| Formula | Space group | Case | lab value | Functional | Theoretical energy gap of the paramagnetic state from dynamical mean-field theory [eV] | Largest PM-state long-lived site magnetic moment along one axis calculated with DMFT [Bohr magnetons] | Largest instantaneous local magnetic moment along one axis from DMFT [Bohr magnetons] |
|---|---|---|---|---|---|---|---|
| MgMnCl4 | P2/m, monoclinic | double counting: following, kelvin: 600 | - | PBEsol+DMFT at 600 K, paramagnetic | 5.4 | 4.9 | 4.87 |
| LaMnPO | P4/nmm, tetragonal | double counting: following, kelvin: 600 | LaMnPO (P4/nmm): band gap = 1.0 eV (295 K, infrared transmission) | PBEsol+DMFT at 600 K, paramagnetic | 0.7 | 4.3 | 4.42 |
| CrVO3 | R32 | double counting: following, kelvin: 600 | - | PBEsol+DMFT at 600 K, paramagnetic | 0.8 | 2.9 | 3.03 |
| Sr2Mn3As2O2 | I4/mmm, tetragonal | double counting: following, kelvin: 600 | - | PBEsol+DMFT at 600 K, paramagnetic | 1.2 | 4.7 | 4.76 |
| Mn2SiO4 | Pnma | double counting: following, kelvin: 600 | - | PBEsol+DMFT at 600 K, paramagnetic | 4.1 | 4.9 | 4.88 |
| Sr2MgMn2Sb2O2 | I4/mmm, tetragonal | double counting: following, kelvin: 600 | - | PBEsol+DMFT at 600 K, paramagnetic | 1.0 | 4.6 | 4.66 |
| BaCoO2 | P3121, trigonal | double counting: following, kelvin: 600 | - | PBEsol+DMFT at 600 K, paramagnetic | 2.9 | 2.8 | 2.85 |
| Suzuki-phase Na6FeCl8 | - | double counting: following, kelvin: 600 | - | PBEsol+DMFT at 600 K, paramagnetic | 3.6 | 3.9 | 3.89 |
| Na2FeO3 | C2 | double counting: following, kelvin: 600 | - | PBEsol+DMFT at 600 K, paramagnetic | 1.3 | 4.6 | 4.65 |
| Mn3(BO3)2 | C2/m | double counting: following, kelvin: 600 | - | PBEsol+DMFT at 600 K, paramagnetic | 4.3 | 4.9 | 4.88 |
| Ba2CoInO5 | Imma | double counting: following, kelvin: 600 | - | PBEsol+DMFT at 600 K, paramagnetic | 2.0 | 3.6 | 3.68 |
| La2MnO4 | Cmce | double counting: following, kelvin: 600 | - | PBEsol+DMFT at 600 K, paramagnetic | 1.7 | 4.8 | 4.79 |